When BaSi (Cmcm) is calculated with DFT (LDA), the volume is 29 Å³/atom. Measurements on it find a volume of 30.97 Å³/atom (diffraction).